NiRh$_{9}$Ir$_{2}$ (P4/mmm) by r2SCAN -> plasma frequency 5.84 eV, rms Fermi velocity 4.02 ×10⁵ m/s, resistivity times mean free path 6.42 ×10⁻¹⁶ Ω m², lowest plasma frequency 4.00 eV, highest plasma frequency 6.57 eV, resistivity times mean free path along best axis 5.27 ×10⁻¹⁶ Ω m²
Y3Mg2In4 (C2/m) by r2SCAN -> shear modulus 41.5 GPa, Young's modulus 101 GPa, Poisson ratio 0.22, density 5.69 g/cm³, hydrostatic bulk modulus 58.8 GPa, universal anisotropy index 0.34
strontium selenogallate (I422) by HSE06 -> computed band gap 2.81 eV
delafossite CuGaO2 (R-3m), -0.8% uniaxial strain along [0001] by HSE06 -> computed smallest direct gap 3.893 eV [measured: unstrained CuGaO2 (Pna21): band gap 1.47 eV (powder, diffuse reflectance absorption edge)]
Zr$_{6}$Pt$_{16}$Al$_{7}$ (Fm-3m) by r2SCAN -> elastic constant (C11) 320 GPa, elastic constant (C12) 140 GPa, elastic constant (C44) 71.2 GPa
ZnInAlO$_{4}$ (Cmcm) by HSE06 -> computed band gap 3.34 eV
Sr2GaTaO6 (I4/m), self-trapped electron by r2SCAN -> trapping energy 0.56 eV, level below conduction band 1.58 eV, distortion energy 1.02 eV
TiNb5Fe4Pd2 (I4/mmm) by HSE06 -> volume 14.4 Å³ per atom
Rb$_{2}$CuPd$_{2}$S$_{4}$ (Cmcm) by r2SCAN+rVV10 (remark: the magnetic order is undecided) -> net magnetic moment 0.00 μB per atom
ScSiTe$_{3}$ (P-31m) by LDA (remark: without LO-TO splitting) -> highest zone-center phonon frequency 518 cm⁻¹
MnBiSbO$_{6}$ (P312) by PET-OMat-S (machine-learned potential) -> shear modulus (Hill average) 45.18 GPa, Young's modulus (Hill average) 117.8 GPa, highest zone-centre vibration of the computed cell 589.6 cm⁻¹, Poisson's ratio (Hill average) 0.304, longitudinal speed of sound in a polycrystal 4.918 km/s, transverse speed of sound in a polycrystal 2.610 km/s
Tl$_{2}$Zn$_{2}$CrSe$_{4}$ (C2/m) by r2SCAN+rVV10 shifted to the HSE06 gap -> computed onset above band gap 0.66 eV, onset of direct absorption at 10 per μm 2.79 eV, direct absorption at 589 nm 0.00 per μm, efficiency of an ideal solar cell 0.5 μm thick by direct absorption 11.6 %